1. BaAg2Bi2O6 in C2/m: r²SCAN (remark: metallic, and in good metals electrons carry most of the heat) bulk over shear modulus 5.32, longitudinal sound speed 3.64 km/s, transverse sound speed 1.41 km/s, mean sound speed 1.60 km/s, Debye temperature 175 K, minimum lattice thermal conductivity 0.49 W/(m K)
2. Rh3Te4 in Fd-3m: r²SCAN (remark: metallic, and in good metals electrons carry most of the heat) bulk over shear modulus 5.62, longitudinal sound speed 3.94 km/s, transverse sound speed 1.49 km/s, mean sound speed 1.70 km/s, Debye temperature 176 K, minimum lattice thermal conductivity 0.47 W/(m K)
3. Ta4Ga2N in No. 55: r²SCAN (remark: metallic, and in good metals electrons carry most of the heat) bulk over shear modulus 1.88, longitudinal sound speed 5.19 km/s, transverse sound speed 2.89 km/s, mean sound speed 3.22 km/s, Debye temperature 385 K, minimum lattice thermal conductivity 0.99 W/(m K)
4. Ba3SrSi2O8 in No. 164: r²SCAN bulk over shear modulus 1.96, longitudinal sound speed 5.21 km/s, transverse sound speed 2.87 km/s, mean sound speed 3.20 km/s, Debye temperature 378 K, minimum lattice thermal conductivity 0.96 W/(m K)
5. Ca8SnN2 in No. 71: r2SCAN+rVV10 (remark: metallic, and in good metals electrons carry most of the heat) bulk over shear modulus 1.41, longitudinal sound speed 5.10 km/s, transverse sound speed 3.08 km/s, mean sound speed 3.40 km/s, Debye temperature 334 K, minimum lattice thermal conductivity 0.68 W/(m K)
6. Sc4GaSiO in No. 63: r²SCAN (remark: metallic, and in good metals electrons carry most of the heat) bulk over shear modulus 1.70, longitudinal sound speed 6.81 km/s, transverse sound speed 3.91 km/s, mean sound speed 4.34 km/s, Debye temperature 492 K, minimum lattice thermal conductivity 1.2 W/(m K)
7. dhcp Pr in P63/mmc: r²SCAN (remark: metallic, and in good metals electrons carry most of the heat) bulk over shear modulus 1.97, longitudinal sound speed 2.88 km/s, transverse sound speed 1.58 km/s, mean sound speed 1.76 km/s, Debye temperature 158 K, minimum lattice thermal conductivity 0.30 W/(m K); vs measured: longitudinal speed of sound = 2.74 km/s, transverse speed of sound = 1410 m/s, Debye temperature = 144 K (α, from elastic constants, from sound velocity)
8. pseudo-hollandite TlCr5S8: r²SCAN bulk over shear modulus 1.64, longitudinal sound speed 4.99 km/s, transverse sound speed 2.90 km/s, mean sound speed 3.22 km/s, Debye temperature 362 K, minimum lattice thermal conductivity 0.86 W/(m K)
9. Sc4Co7Ge6 in No. 229: r²SCAN (remark: metallic, and in good metals electrons carry most of the heat) bulk over shear modulus 1.41, longitudinal sound speed 6.23 km/s, transverse sound speed 3.76 km/s, mean sound speed 4.16 km/s, Debye temperature 514 K, minimum lattice thermal conductivity 1.3 W/(m K)
10. MnFe2Co in No. 139: r²SCAN (remark: metallic, and in good metals electrons carry most of the heat) bulk over shear modulus 1.76, longitudinal sound speed 5.77 km/s, transverse sound speed 3.28 km/s, mean sound speed 3.65 km/s, Debye temperature 478 K, minimum lattice thermal conductivity 1.3 W/(m K)
11. HfS2 in No. 227: r²SCAN bulk over shear modulus 1.44, longitudinal sound speed 3.99 km/s, transverse sound speed 2.39 km/s, mean sound speed 2.65 km/s, Debye temperature 276 K, minimum lattice thermal conductivity 0.60 W/(m K)
12. BaCo(SeO3)2 in C2/c: r2SCAN+U bulk over shear modulus 2.16, longitudinal sound speed 3.96 km/s, transverse sound speed 2.12 km/s, mean sound speed 2.37 km/s, Debye temperature 276 K, minimum lattice thermal conductivity 0.70 W/(m K)
13. CaMgP2Se6 in No. 146: r2SCAN+rVV10 bulk over shear modulus 1.60, longitudinal sound speed 3.42 km/s, transverse sound speed 2.00 km/s, mean sound speed 2.22 km/s, Debye temperature 225 K, minimum lattice thermal conductivity 0.48 W/(m K)
14. MgSb2Te4 in No. 166: r2SCAN+rVV10 bulk over shear modulus 1.70, longitudinal sound speed 3.16 km/s, transverse sound speed 1.82 km/s, mean sound speed 2.02 km/s, Debye temperature 191 K, minimum lattice thermal conductivity 0.38 W/(m K)
15. TiMnAu6 in C2/m: r²SCAN (remark: metallic, and in good metals electrons carry most of the heat) bulk over shear modulus 3.99, longitudinal sound speed 3.59 km/s, transverse sound speed 1.55 km/s, mean sound speed 1.76 km/s, Debye temperature 204 K, minimum lattice thermal conductivity 0.56 W/(m K)
16. Ba3Zn2In9 in No. 71: r²SCAN (remark: metallic, and in good metals electrons carry most of the heat) bulk over shear modulus 1.95, longitudinal sound speed 3.12 km/s, transverse sound speed 1.72 km/s, mean sound speed 1.92 km/s, Debye temperature 187 K, minimum lattice thermal conductivity 0.39 W/(m K)
17. Y2MgPdO6 in No. 14: r²SCAN bulk over shear modulus 2.10, longitudinal sound speed 6.98 km/s, transverse sound speed 3.77 km/s, mean sound speed 4.20 km/s, Debye temperature 556 K, minimum lattice thermal conductivity 1.6 W/(m K)
18. PrNi2Ge2 in No. 139: r²SCAN (remark: metallic, and in good metals electrons carry most of the heat) bulk over shear modulus 2.25, longitudinal sound speed 4.91 km/s, transverse sound speed 2.60 km/s, mean sound speed 2.90 km/s, Debye temperature 337 K, minimum lattice thermal conductivity 0.85 W/(m K)
19. CCl4 in No. 14: r2SCAN+rVV10 bulk over shear modulus 1.64, longitudinal sound speed 2.71 km/s, transverse sound speed 1.57 km/s, mean sound speed 1.74 km/s, Debye temperature 180 K, minimum lattice thermal conductivity 0.39 W/(m K); vs measured: CCl4 (C2/c): Debye temperature = 175 K (counting all five atoms of each molecule, from the heat capacity's T³ term, on a sample frozen in place)
20. CuMnSnS4 in No. 74: r²SCAN (remark: metallic, and in good metals electrons carry most of the heat) bulk over shear modulus 2.74, longitudinal sound speed 5.17 km/s, transverse sound speed 2.56 km/s, mean sound speed 2.87 km/s, Debye temperature 319 K, minimum lattice thermal conductivity 0.80 W/(m K)
21. Sr2PdH6 in No. 139: r²SCAN (remark: metallic, and in good metals electrons carry most of the heat) bulk over shear modulus 1.49, longitudinal sound speed 4.92 km/s, transverse sound speed 2.93 km/s, mean sound speed 3.24 km/s, Debye temperature 427 K, minimum lattice thermal conductivity 1.2 W/(m K)
22. LaY4Te5 in No. 71: r2SCAN+rVV10 (remark: metallic, and in good metals electrons carry most of the heat) bulk over shear modulus 2.57, longitudinal sound speed 4.01 km/s, transverse sound speed 2.03 km/s, mean sound speed 2.28 km/s, Debye temperature 219 K, minimum lattice thermal conductivity 0.47 W/(m K)
23. Ag2NiTeO6 in P-1: r2SCAN+U bulk over shear modulus 2.45, longitudinal sound speed 4.90 km/s, transverse sound speed 2.52 km/s, mean sound speed 2.82 km/s, Debye temperature 367 K, minimum lattice thermal conductivity 1.1 W/(m K)
24. cubic SrZrO3: r²SCAN bulk over shear modulus 1.71, longitudinal sound speed 7.50 km/s, transverse sound speed 4.30 km/s, mean sound speed 4.78 km/s, Debye temperature 586 K, minimum lattice thermal conductivity 1.5 W/(m K)
25. LaScPd2 in No. 123: r²SCAN (remark: metallic, and in good metals electrons carry most of the heat) bulk over shear modulus 4.10, longitudinal sound speed 3.92 km/s, transverse sound speed 1.68 km/s, mean sound speed 1.90 km/s, Debye temperature 205 K, minimum lattice thermal conductivity 0.53 W/(m K)
26. Sc2MgC in No. 194: r²SCAN (remark: metallic, and in good metals electrons carry most of the heat) bulk over shear modulus 1.88, longitudinal sound speed 6.53 km/s, transverse sound speed 3.64 km/s, mean sound speed 4.06 km/s, Debye temperature 449 K, minimum lattice thermal conductivity 1.1 W/(m K)
27. Mn3Fe in No. 25: r²SCAN (remark: metallic, and in good metals electrons carry most of the heat) bulk over shear modulus 1.77, longitudinal sound speed 4.89 km/s, transverse sound speed 2.78 km/s, mean sound speed 3.09 km/s, Debye temperature 382 K, minimum lattice thermal conductivity 1.0 W/(m K)
28. ZnFeSiO4 in Cmcm: r2SCAN+U bulk over shear modulus 2.68, longitudinal sound speed 7.08 km/s, transverse sound speed 3.53 km/s, mean sound speed 3.96 km/s, Debye temperature 535 K, minimum lattice thermal conductivity 1.6 W/(m K)
29. Fe2IrPt in No. 139: r²SCAN (remark: metallic, and in good metals electrons carry most of the heat) bulk over shear modulus 2.14, longitudinal sound speed 5.00 km/s, transverse sound speed 2.68 km/s, mean sound speed 3.00 km/s, Debye temperature 374 K, minimum lattice thermal conductivity 1.0 W/(m K)
30. Sr3Al5 in No. 194: r²SCAN (remark: metallic, and in good metals electrons carry most of the heat) bulk over shear modulus 1.40, longitudinal sound speed 5.16 km/s, transverse sound speed 3.12 km/s, mean sound speed 3.45 km/s, Debye temperature 345 K, minimum lattice thermal conductivity 0.71 W/(m K)
31. Yb2Ni12P7 in P-6: r²SCAN (remark: metallic, and in good metals electrons carry most of the heat) bulk over shear modulus 2.58, longitudinal sound speed 5.71 km/s, transverse sound speed 2.89 km/s, mean sound speed 3.24 km/s, Debye temperature 420 K, minimum lattice thermal conductivity 1.2 W/(m K)
32. Sc3Ni2Zn3 in No. 189: r²SCAN (remark: metallic, and in good metals electrons carry most of the heat) bulk over shear modulus 2.92, longitudinal sound speed 4.95 km/s, transverse sound speed 2.40 km/s, mean sound speed 2.70 km/s, Debye temperature 316 K, minimum lattice thermal conductivity 0.84 W/(m K)